The 193Ir Mössbauer spectrum of Ti2MnIr [P4/mmm] was studied in r²SCAN, where its Ir isomer shift relative to Ir metal equals 1.36 mm/s.
Within PET-OMAD-S (machine-learned potential), Y2C electride [R-3m] (-1.6% biaxial strain in the (0001) plane) is found to have a lowest zone-center optical phonon frequency (negative if imaginary) of 132.9 cm⁻¹.
Within GGA-PBEsol, MgAg2Cu [I4/mmm] (+1.2% biaxial strain in the (110) plane) is found to have a lowest zone-center optical phonon frequency (negative if imaginary) of 89.47 cm⁻¹.
Within r²SCAN, wurtzite lithium chloride (remark: signs depend on the cell's orientation) is found to have a piezo constant e15 of -0.13 C m⁻², a piezo constant e31 of -0.18 C m⁻² and a piezo constant e33 of 0.38 C m⁻².
Within HSE06, Vac_F in beta-barium hexafluorozirconate (16o position, fractional coordinates 0.19, 0.13, 0.75) is found to have a transition level ε(0/+1) measured from the VBM of 7.92 eV, a transition level ε(0/+1) measured down from the CBM of 0.80 eV and a transition level ε(−1/0) measured from the VBM of 8.45 eV.
Within r²SCAN+D3(BJ)-ATM, P substituting for S in CsAu3S2 [P-3m1] (1 in 12) (remark: doubtful: it relaxed to a cell whose proportions differ from the given one's by over 8%) is found to have a calculated largest spacing between adjacent energy levels near the Fermi level of 1.357 eV and a calculated HOMO-LUMO gap of 0.657 eV.
Within r²SCAN, SrRh4Sb2 [P42/mnm] is found to have a density of states at the Fermi energy including spin-orbit interaction of 0.66 per eV per atom.
Within HSE06+BSE, Si2SeS2 [Cc] is found to have an electron–hole binding energy of the lowest direct excitonic state of 0.408 eV and a lowest bright exciton energy of 2.478 eV.
Within r²SCAN+SOC, electron transport in Pb2TmSbO6 [R-3] is found to have a maximum power factor divided by relaxation time at 300 K of 9.1 ×10¹⁰ W/(m K² s), a maximum power factor divided by relaxation time at 600 K of 24 ×10¹⁰ W/(m K² s) and a maximum power factor divided by relaxation time at 900 K of 40 ×10¹⁰ W/(m K² s).
Within r²SCAN, TcTe2O6 [Pmmn] is found to have a largest atom-resolved magnetic moment of 1.32 Bohr magnetons, a magnetisation μ0M of 0.00 T and an energy of the lowest non-ferromagnetic order relative to the ferromagnetic state of -347 meV per magnetic atom.
Within r²SCAN+rVV10, R32 Ni3S2(10-11) grown on Fd-3m LiGa(100) is found to have a work of separation per unit area of 1.71 J m⁻², a minimum distance across the interface d_min of 2.34 angstrom and a work function difference (Ni3S2 minus LiGa) of 1.00 eV.
Within GW (G₀W₀@r²SCAN), β-KBiSe2 is found to have a calculated E_gap of 1.96 eV. In the lab, it shows an optical gap of 1.09 eV (at room temperature, by diffuse reflectance, on a powder).
ordered AlI0.5Cl0.5Br2 [P1] was studied in rVV10 (remark: doubtful: it relaxed to a cell whose proportions differ from the given one's by over 8%), where its bulk modulus K equals 20 GPa.
Hf2S [P63/mmc] (+1.2% uniaxial strain along [11-20]) was studied in optPBE-vdW, where its lowest zone-center optical phonon frequency (negative if imaginary) equals 75.20 cm⁻¹.
Within G₀W₀@r²SCAN, Ru2Ge3 [P-4c2] is found to have a smallest direct quasiparticle gap from G0W0 on top of r2SCAN of 0.79 eV and a lowest direct bandgap relative to the fundamental bandgap (one-shot GW from r2SCAN) of 0.00 eV. Experiment gives Ru2Ge3 (P-4c2) a band gap of 0.34 eV (tetragonal (high-temperature), high-temperature phase, from resistivity, resistivity vs temperature).
Within r²SCAN+U, BaMoO3 [P4/mmm] is found to have a magnitude of the Mo quadrupole coupling constant of 1.39 MHz and a max. NQR freq. (Mo) of 0.418 MHz.
Mg_Ga in Mg2GaPN4 [Pmn2_1] was studied in r²SCAN with HSE06 band edges (remark: further charges may be stable), where its number of singly occupied orbitals in the 0 charge state equals 1 and its number of singly occupied orbitals in the -1 charge state equals 0.00.
Within r²SCAN+rVV10, Ca2SbS [R-3m] is found to have a density of states at the Fermi energy including spin-orbit interaction of 0.37 per eV per atom.
BaP8 [P-1] was studied in HSE06, where its calculated direct gap Eg^dir equals 1.76 eV and its calculated fundamental gap including spin–orbit effects equals 1.38 eV.
Within r²SCAN+rVV10 and r²SCAN, K2NiAs2 [Cmcm] is found to have a Fröhlich coupling constant α for electrons of 0.812, an electron polaron binding energy of 15 meV, an effective mass of the electron polaron of 0.39 m_e and an average LO phonon energy of 18 meV.
AuInSn [R3m] was studied in r²SCAN, where its ΔEf equals -0.03 eV/atom.
Within DD-RSH-CAM, Ti on Al's site in AlN [P42/mnm] is found to have a transition level ε(0/+1) measured from the VBM of 3.73 eV, a transition level ε(0/+1) measured down from the CBM of 2.40 eV and a transition level ε(−1/0) measured from the VBM of 5.70 eV.
Within GGA-PBEsol, Au3Ge [P6_3/mmc] is found to have a density of 15.92 g/cm³, a ⟨dNN⟩ of 2.843 angstrom, a unit-cell parameter a of 5.689 angstrom, a lattice constant c of 4.939 angstrom and an average distance from Au to its 12 nearest neighbors of 2.905 angstrom.
KSc(SO4)2 [P-3m1] was studied in r²SCAN, where its hole effective mass mh* in the (001) plane equals 4.2 m_e and its mh* (∥ c) equals 4.6 m_e.
Within PET-OMat-S+D3(BJ) (machine-learned potential), VNO2F6 [Cmmm] (at 1 GPa) is found to have a lowest zone-center optical phonon frequency (negative if imaginary) of 51.85 cm⁻¹.
Vac_N in copper(I) dicyanamide [Cmcm] (crystallographic site 4c, frac. coords. [0, 0.28, 0.25]) was studied in DD-RSH-CAM, where its transition level ε(0/+1) measured from the VBM equals 2.70 eV, its transition level ε(0/+1) measured down from the CBM equals 2.09 eV, its transition level ε(−1/0) measured from the VBM equals 3.41 eV and its transition level ε(−1/0) measured down from the CBM equals 1.38 eV.
ordered LaScHf0.5Zr0.5Pt2 [C222] (under +6.75% shear between [100] and [001]) was studied in r²SCAN, where its ⟨dNN⟩ equals 2.808 angstrom, its minimum distance from Pt to its nearest neighbors equals 2.636 angstrom and its longest Pt–X distance (X = first-shell neighbor) equals 2.757 angstrom.
Cs2HgCd4SnSe8 [C2/c] was studied in HSE06, where its calculated direct gap Eg^dir equals 1.71 eV.
Within r²SCAN+rVV10, TeSeO4 [Pmc2_1] is found to have a total magnetic moment per atom of 0.00 μB per atom.
Ti2Au2In [P4/mbm] was studied in r²SCAN, where its density of states at the Fermi energy including spin-orbit interaction equals 0.39 per eV per atom.
Ca2ZnSi3 [Imm2] was studied in r²SCAN, where its shortest Si–Si bond length equals 2.32 angstrom, its Zn–Si nearest-neighbor distance equals 2.38 angstrom, its Ca–Zn nearest-neighbor distance equals 3.13 angstrom and its Ca–Si nearest-neighbor distance equals 3.14 angstrom.
K2HgSnTe4 [I-42m] was studied in r²SCAN+rVV10, where its zz component of the Te electric-field-gradient tensor in its principal axis system equals -44.9 ×10²¹ V/m² and its EFG asymmetry parameter η at the Te site equals 0.98.